DFT-HSE06 run on Li2PmNpO6 (R-3) (remark: 4f levels left out) finished: computed energy band gap = 3.18 eV
r2SCAN with HSE06 band edges run on Bi6MgO8(SO4)2 (C2), N on O's site, site 4c at 0.12 0.68 0.17 finished: emission FWHM at 300 K for electron capture in charge state 0 = 0.73 eV
DFT-r2SCAN run on MnCo5 (P-62m) finished: total magnetic moment per atom = 2.09 μB/atom
r2SCAN+rVV10 run on SnSb2Se5 (P1) finished: hole density-of-states effective mass = 2.8 m_0, VB effective density of states at 300 K = 1.2e+20 cm⁻³, energy separation between the two highest valence bands = 0.17 eV
r2SCAN+rVV10 run on Ge₅Te₆ (C2/m, No. 12) finished: real dielectric function ε1(633 nm) = -5.5, imaginary relative permittivity (2nk) at 633 nm = 37
r2SCAN+rVV10 run on Ni2BiTe (P-6m2) finished: average interband ε2 from 800 to 2500 nm = 55.2, mean absorption cross section per unit volume of a small sphere in water at wavelengths from 700 to 1350 nm = 4.17 μm² per μm³, mean absorption cross section per unit volume of a small sphere in water at wavelengths from 400 to 700 nm = 18.7 μm² per μm³
DFT-r2SCAN run on Ni₃Ge (Pmmn, No. 59) finished: number of electrons in occupied 3d states per Ni atom = 8.9, occupied Ni 3d band centre relative to EF = -1.99 eV, number of electrons in occupied 4s states per Ge atom = 1.4, occupied Ge 4s band centre relative to EF = -10.18 eV, number of electrons in occupied 4p states per Ge atom = 3.2, occupied Ge 4p band centre relative to EF = -4.90 eV
DFT (LDA) run on Na₂YAgI₂Br₄ (P1, No. 1) finished: directional harmonic mean hole mass ⟨1/mh*⟩⁻¹ = 1.012 m_0
DFT (LDA) run on BaSrCu2S2F2 (P4mm) finished: computed smallest valence-to-conduction band gap at the same k-point = 1.605 eV
DFT-r2SCAN run on CuAgAuGa (F-43m) finished: average volume per atom = 15.3 A^3/atom
DFT-r2SCAN run on AmZnSbO (P4/nmm, No. 129) finished: absorptive part of the interband relative permittivity at 3 eV = 7.6, absorptive part of the interband relative permittivity at 5 eV = 8.6
r2SCAN+rVV10 run on defect chalcopyrite CdIn₂Te₄ (I-4, No. 82), for T = 600 K finished: single-grain lattice thermal conductivity κl (a axis, 100 nm grain) = 0.89 W/mK, lattice thermal conductivity along the b axis within a single 100 nm grain = 0.89 W/mK, κL ∥ c (within one 100 nm grain) = 0.95 W/mK
DFT-r2SCAN run on Ni5Ge (C2/m), (100) surface, ending in half a plane of NiGe over 2 Ni finished: local moment on the nickel atoms nearest the surface = 0.64 μ_B
DFT-r2SCAN run on EuF₃ (P-3m1, No. 164) finished: CBM effective mass = 8.20 m_0
DFT-r2SCAN run on LaNi₄In (Cmmm, No. 65) finished: EFG tensor eigenvalue Vzz for La = 5.84 ×10²¹ V/m², ηQ(La) = 0.23, La quadrupolar coupling magnitude = 29.1 MHz, highest nuclear quadrupole resonance frequency of lanthanum = 6.20 MHz, EFG tensor eigenvalue Vzz for In = -12.4 ×10²¹ V/m², ηQ(In) = 0.14
DFT-HSE06 run on tetragonal TlS (I4/mcm, No. 140) finished: computed energy band gap = 1.53 eV; vs lab value: band gap = 0.96 eV (single crystal, thermal gap from intrinsic conductivity normal to the cleavage plane)
DFT-r2SCAN run on LiMnSc₄S₈ (Cm, No. 8) finished: dNN(Mn–S) = 2.37 Å, dNN(Li–S) = 2.39 Å, dNN(Sc–S) = 2.41 Å
r2SCAN+U run on La₂MnVO₆ (P2₁/c, No. 14) finished: rms displacement of La along the a axis at 298 K = 0.083 Å, rms displacement of La along the b axis at 298 K = 0.084 Å, root mean square atomic displacement (La, ∥ c, 298 K) = 0.080 Å, rms displacement of Mn along the a axis at 298 K = 0.075 Å, rms displacement of Mn along the b axis at 298 K = 0.074 Å, root mean square atomic displacement (Mn, ∥ c, 298 K) = 0.075 Å
PET-OMAD-S (machine-learned potential) run on Sn₃N₄ (R-3m, No. 166) (remark: without LO-TO splitting) finished: highest optical phonon frequency at Γ = 645 cm⁻¹
r2SCAN with HSE06 band edges run on Sr6Sc2Al4O15 (C2), Fe on Sc's site, in the growth that favours it most finished: defect formation energy of the 0 charge state for EF at the valence band edge = 0.75 eV, defect formation energy of the -1 charge state for EF at the valence band edge = 4.34 eV, defect formation energy of the -2 charge state for EF at the valence band edge = 10.08 eV, defect formation energy of the -3 charge state for EF at the valence band edge = 15.42 eV
r2SCAN+rVV10 run on C₁₆H₂₀N₁₀O₈Zn (P-1, No. 2) finished: energy separation between the two highest valence bands = 0.08 eV
DFT (LDA) run on MnPd (P4/mmm), +1.5% uniaxial strain along [001], other dimensions held finished: computed energy band gap = 0.00 eV
DFT-r2SCAN run on tetragonal ZrOS (P4/nmm) finished: bulk modulus K = 179 GPa
DFT-r2SCAN run on In₄PAsBi₂ (Amm2, No. 38) finished: density = 6.292 g/cc, ⟨dNN⟩ = 2.700 Å, lattice parameter a = 4.498 Å, b lattice parameter = 8.990 Å, c-axis length = 12.83 Å, mean separation ⟨d⟩ between bismuth and its 4 closest neighbors = 2.868 Å
DFT-HSE06 run on Au2SnSb (R-3m), +0.75% biaxial strain in the (11-20) plane finished: lowest zone-center optical phonon frequency (negative if imaginary) = 73.92 cm⁻¹
DFT-r2SCAN run on β-Tb finished: ⟨q_Bader⟩(Tb) = 0.00 e
rVV10 run on Sr2SnI6 (C2/m) finished: average volume per atom = 44.0 A^3/atom
DFT-HSE06 run on monoclinic HfO₂ (P2₁/c, No. 14), point defect V_O, 4e site (0.43, 0.17, 0.66) (remark: further charges may be stable) finished: PL FWHM (300 K, hole capture, initial charge +1) = 0.69 eV
DFT-r2SCAN run on Pd₅AlGe (P4/mmm, No. 123), (100) slab, terminated by half a layer of Pd₂Al, with Pd₃Ge beneath finished: surface formation energy = 1.51 J m⁻²
DFT-r2SCAN run on AgPd(SO4)2 (P-1) finished: dNN(S–O) = 1.46 Å, dNN(Pd–O) = 2.03 Å, dNN(Ag–O) = 2.74 Å
DFT-r2SCAN run on Y4Fe2Ga5 (P2/m) finished: shear modulus = 32.2 GPa, tensile modulus = 84.1 GPa, Poisson ratio = 0.31, density = 5.81 g/cc, bulk modulus (K) = 71.7 GPa, universal anisotropy index A^U = 0.77
DFT-r2SCAN run on SbOF3 (P212121), at 600 K finished: Λ_median of heat-carrying phonons = 5.8 nm, median speed of heat-carrying phonons = 2.2 km/s, thermal-conductivity-weighted median phonon lifetime = 2.8 ps